LDA predicts that α-tungstia (P4/nmm) (shear strain of +4.5% between the [100] and [001] directions) (remark: doubtful) has a harmonic average of the effective mass of holes over crystal directions of 1.506 mₑ.
r²SCAN predicts that Te2O5 (tellurium pentoxide) (P2_1) has a refractive index for light polarized at θ = 56° from z and φ = 0° from x of 1.920, an index of refraction for b-polarized light of 2.075 and a refractive index for light polarized at θ = 34° from z and φ = 180° from x of 2.198.
DD-RSH-CAM gives S vacancy in CuAlSeS (I212121) an ε(+2/0) − E_v of 1.01 eV, an E_c − ε(+2/0) of 2.34 eV, an ε(0/-1) − E_v of 2.34 eV, an E_c − ε(0/-1) of 1.01 eV, an ε(-1/-2) − E_v of 3.01 eV and an E_c − ε(-1/-2) of 0.34 eV.
HSE06 predicts that a (1 0 0) slab of C4H10N2O10Zn (C2/c) (O-terminated, with 2 H beneath, from the bulk band edges) has a CBM depth below vacuum of 2.86 eV.
r²SCAN predicts that Ga8ZnPt6 (R-3) has a ratio of absorption cross-section to particle volume for a small sphere suspended in water at wavelengths of 400 to 700 nm of 15 μm²/μm³ and a ratio of absorption cross-section to particle volume for a small sphere suspended in water at wavelengths of 700 to 1350 nm of 8.2 μm²/μm³.
HSE06 predicts that electrons in the conduction band of TbH3 (terbium(III) hydride) (P-3c1) has a (S²σ/τ)_max at room temperature of 2.7 ×10¹⁰ W/(m K² s), a (S²σ/τ)_max at T = 600 K of 7.5 ×10¹⁰ W/(m K² s) and a (S²σ/τ)_max at T = 900 K of 14 ×10¹⁰ W/(m K² s).
HSE06 gives MgRu2Ge2 (I4/mmm) a C33 of 212.9 GPa, a C44 of 22.75 GPa, a ν (Hill average) of 0.373, a v_L (polycrystal) of 5.199 km s⁻¹, a polycrystalline transverse sound velocity of 2.338 km s⁻¹ and a θ_D from elastic constants of 306.6 K.
RPA@r2SCAN gives WVB2 (Imm2) a formation energy of 0.10 eV/atom.
r²SCAN gives Ti2ScN3 (C2/m) (spin-orbit: if heavy) a lowest principal value of ρ_e-ph at room temperature from r2SCAN with any correction for spin-orbit interaction of 20.05 micro-ohm cm, a ρ_max/ρ_min over directions (r2SCAN, SOC-corrected where applicable) of 1.36, a r2SCAN Ziman electron-phonon resistivity at 77 K, SOC-corrected where applicable of 1.76 micro-ohm cm, a d ln ρ_e-ph/dT at room temperature (r2SCAN, SOC-corrected where applicable) of 0.452 % per K, a Drude momentum relaxation time of electrons at room temperature in r2SCAN, with any spin-orbit coupling correction included of 7.1 fs and a Drude plasma energy at the r2SCAN level, with any correction for the spin-orbit interaction of 5.43 eV.
HSE06 gives BiNi6V (P4/mmm) ((001) in-plane biaxial strain of -3%, no out-of-plane cell relaxation) a lowest Γ-point phonon frequency excluding acoustic modes (imaginary reported as negative) of 62.62 cm⁻¹.
GGA-PBEsol predicts that AgIr2Cd3 (P4/mmm) has a lowest Γ-point phonon frequency excluding acoustic modes (imaginary reported as negative) of 77.27 cm⁻¹.
r2SCAN+rVV10 gives C10H10Br8N2Sn (P-1) a band-gap shift per unit pressure of 38.3 meV/GPa, a calculated band gap volume deformation potential of -0.52 eV, a calculated direct-gap volume deformation potential a_V of -0.70 eV and a bulk modulus B of 13.6 GPa.
r²SCAN predicts that Sn2In2Ba (I4/mmm) has a first-neighbor distance r(In–In) of 2.82 Å, an In–Sn nearest-neighbor distance of 2.99 Å and a Ba–Sn nearest-neighbor distance of 3.85 Å.
r2SCAN+rVV10 shifted to the HSE06 gap gives C12H20N2O2 (P-1) a long-wavelength refractive index of 1.68, an ε_∞ of 2.84, a 589 nm refractive index of 1.74, a birefringence in the long-wavelength limit of 0.324, an optical birefringence at 589 nm of 0.416 and an Abbe no. of 13.
r2SCAN+D3 predicts that lawrencite (iron dichloride) (R-3m) (remark: D3 may have made this false; in its own antiferromagnetic order) has a magnetization M of 0.00 Bohr magnetons per atom. In experiments on it, the saturation moment per atom is 1.467 μB (single crystal, in a saturating field, 4.2 K, saturation magnetisation above the metamagnetic transition).
r²SCAN predicts that GdLu7Mo12O48 (P1) (remark: the magnetic order is undecided) has a maximum local magnetic moment of 6.88 μ_B, a saturation magnetic polarisation J_s of 0.09 T and a magnetic energy difference ΔE = E_other − E_FM (lowest-energy other order) of 0.0 meV per magnetic atom.